First-principles data

Experiment gives unstrained GeBi4Te7 (P-3m1) a band gap of 0.22 eV (0 K, intrinsic conductivity against temperature). optB88-vdW gives GeBi4Te7 [P-3m1] (+4.5% shear strain between [1-100] and [0001]) a computed lowest direct bandgap of 0.290 eV.
Experimentally, unstrained BeO (P63mc) has a band gap of 10.6 eV. GW (G0W0 from r²SCAN) predicts that β-BeO (-2% biaxial strain in the (110) plane) has a computed lowest direct bandgap of 10.61 eV.
v2-sregTM predicts that BaB2PbO6 [R-3] (+2% biaxial strain in the (10-10) plane) has a computed lowest direct bandgap of 2.646 eV.
GW (G0W0 from r²SCAN) gives Ca2PtSe [R-3m] a computed lowest direct bandgap of 1.577 eV.
DFT-HSE06 predicts that LiBiS2 [R-3m] (+1.5% biaxial strain in the (0001) plane, other dimensions held) has a computed lowest direct bandgap of 2.001 eV.
DD-r²SCANH predicts that HfSeH2 [R-3m] (-2% biaxial strain in the (0001) plane) has a computed lowest direct bandgap of 1.701 eV.
DFT-HSE06 gives CsGeO6Cl [P312] (-0.8% uniaxial strain along [11-20]) a computed lowest direct bandgap of 4.413 eV, an elastic strain energy of 0.564 meV/atom and an axial stress under uniaxial loading (tensile positive) of -1.322 GPa.
HSE06+D3(BJ) predicts that Sn2HfS4Se2 [C2/m] (on the lattice of Sn2PtS4Se2) has a computed lowest direct bandgap of 1.057 eV.
HISS gives Lu2Cu2SrPbS6 [Amm2] (-1.5% uniaxial strain along [100]) a computed lowest direct bandgap of 3.134 eV and a reciprocal of the direction-averaged inverse hole effective mass of 2.001 mₑ.
HSE12s gives SrSiNb2O8 [C2/m] a computed lowest direct bandgap of 6.397 eV, a reciprocal of the direction-averaged inverse hole effective mass of 1.428 mₑ, a GH of 36.33 GPa, a Young's modulus (Voigt–Reuss–Hill average) of 91.43 GPa, a Poisson's ratio (Hill) of 0.258 and a longitudinal acoustic velocity (polycrystalline average) of 5.193 km/s.
SCAN+rVV10 gives the (100) surface of arsenopyrite-type RhP2 [P21/c] (10.6 Å film) a computed lowest direct bandgap of 0.214 eV.
DFT-HSE06 predicts that ordered In0.25Al0.75N [Amm2] (+1.5% biaxial strain in the (001) plane) has a computed lowest direct bandgap of 3.159 eV.
CAM-B3LYP gives RbNa2As [R-3m] a computed lowest direct bandgap of 2.804 eV.
DFT-HSE06 predicts that ordered Ga0.5Al0.5N [Pmmn] (-1% biaxial strain in the (100) plane) has a computed lowest direct bandgap of 3.852 eV.
DFT-HSE06 gives BaH4O2Br2(001) surface [C2/c] (15.2 Å film) a computed lowest direct bandgap of 5.598 eV.
DFT-PBEsol gives LuSeO3F(010) surface [P21/m] (13.8 Å film) a computed lowest direct bandgap of 3.749 eV.
HSE06+D3(BJ) predicts that SiCl4 [C2/c] (at 3 GPa) has a computed lowest direct bandgap of 7.309 eV.
DFT-HSE06 predicts that SrAg2Te2 [P-3m1] has a computed lowest direct bandgap of 1.726 eV and a reciprocal of the direction-averaged inverse hole effective mass of 0.260 mₑ.
DFT-HSE06 gives ordered Sn0.125Ge0.125Si0.75 [Pmm2] a computed lowest direct bandgap of 0.857 eV.
r²SCAN+D3(BJ) gives Te2Se [P63mc] (+3% uniaxial strain along [1-100]) a computed lowest direct bandgap of 0.607 eV.
GW (G0W0 from HSE06) predicts that ordered SnSe0.5Te0.5 [Pmn21] has a computed lowest direct bandgap of 1.179 eV.
GW (G0W0 from HSE06) gives Li2SnGeSe4 [I-42m] a computed lowest direct bandgap of 2.265 eV.
HISS gives Al2STe2 [Imm2] (on the lattice of Ga2STe2) a computed lowest direct bandgap of 3.734 eV.
Experiment gives unstrained GeO2 (rutile, P42/mnm) a band gap of 4.6 eV (single crystal, spectroscopic ellipsometry). DFT-HSE06 gives rutile GeO2 [P42/mnm] (+3% shear strain between [001] and [100]) a computed lowest direct bandgap of 3.841 eV, an elastic strain energy of 4.120 meV/atom and a shear stress component of 4.749 GPa.